First-principles data

| crystal | symmetry | method | compression modulus [GPa] | experiment |
|---|---|---|---|---|
| RbInTe2 | R-3m | r2SCAN+rVV10 | 32 | - |
| orthorhombic Pt1 Sc1 Zn1 | Cmcm | r²SCAN | 133 | - |
| triclinic Fe1 O4 V1 | P-1 | r2SCAN+U+rVV10 | 93 | Fe1 O4 V1 (P2/c): bulk modulus 174 GPa (high-pressure powder XRD) |
| hexagonal Co1 Ni2 | P63/mmc | r²SCAN | 217 | - |
| cubic Mo1 Ni3 Te4 | P-43m | r²SCAN | 46 | - |
| trigonal Ca1 Li2 Mg10 N12 Sr3 Y2 | P3m1 | r²SCAN | 111 | - |
| Ca7NdAl4Ta4O24 | P1 | r2SCAN+U | 193 | - |
| monoclinic O48 P16 Sn4 V1 Zn3 | P2 | r²SCAN | 25 | - |
| monoclinic Ca1 La1 Mg1 O6 Ta1 | Pc | r²SCAN | 154 | - |
| rhombohedral As1 Bi2 H3 Sr3 Zn3 | R3 | GGA-PBEsol | 47 | - |
| rhombohedral Ca1 O3 Ti1 | R-3 | r²SCAN | 151 | Ca1 O3 Ti1 (perovskite, Pnma): bulk modulus 177 GPa (adiabatic aggregate value) |
| trigonal Ag1 Ga2 Pd2 Sc1 | P-3m1 | r²SCAN | 121 | - |
| monoclinic Pd1 Sb1 Sn1 | P21/c | r²SCAN | 89 | - |
| tetragonal Ba1 Cl1 La1 O2 | P4mm | PET-MAD-S 1.6+D3(BJ) (machine-learned potential) | 43 | - |
| tetragonal Al1 Co2 Mo1 | P4/mmm | r²SCAN | 170 | - |
| rhombohedral Al6 Si5 | R-3c | MACE-MPA-0 (machine-learned potential) | 74 | - |
| tetragonal Mo1 Pd2 Pt1 | I4/mmm | r²SCAN | 249 | - |
| orthorhombic In2 S2 Se2 Sr1 | Cccm | GGA-PBEsol | 34 | - |
| monoclinic Au3 Ca6 Ge5 | Cm | r²SCAN | 60 | - |
| tetragonal Ba5 Pd1 Se4 | I4/mmm | r2SCAN+rVV10 | 39 | - |
| monoclinic Cu2 Ga2 S1 Se3 | C2 | r²SCAN | 73 | - |
| aeschynite-type YCrWO6 | - | r²SCAN | 181 | - |
| Sc2MgNi3 | P4/mmm | r²SCAN | 106 | - |
| monoclinic Na2 O7 Sb4 | C2/c | r²SCAN | 23 | - |
| monoclinic Gd3 Ni2 | C2/m | r²SCAN | 56 | - |
| tetragonal Ba2 Cl2 Mg1 S2 | I4/mmm | GGA-PBEsol | 42 | - |
| tetragonal Be1 In2 N4 Si1 | I-42m | r²SCAN | 173 | - |
| La2Mg5Ag5 | Pmmm | r²SCAN | 59 | - |
| orthorhombic Cu3 Ti1 | Pmmn | r²SCAN | 159 | - |
| wurtzite HgTe | - | PET-OMat-S+D3(BJ) (machine-learned potential) | 41 | HgTe (4-coordinated): bulk modulus 42.3 GPa |
| monoclinic Co1 Li2 S4 Sn1 | Pc | r²SCAN | 42 | - |
| monoclinic Ba1 O2 Rb2 | P21/c | r2SCAN+rVV10 | 25 | - |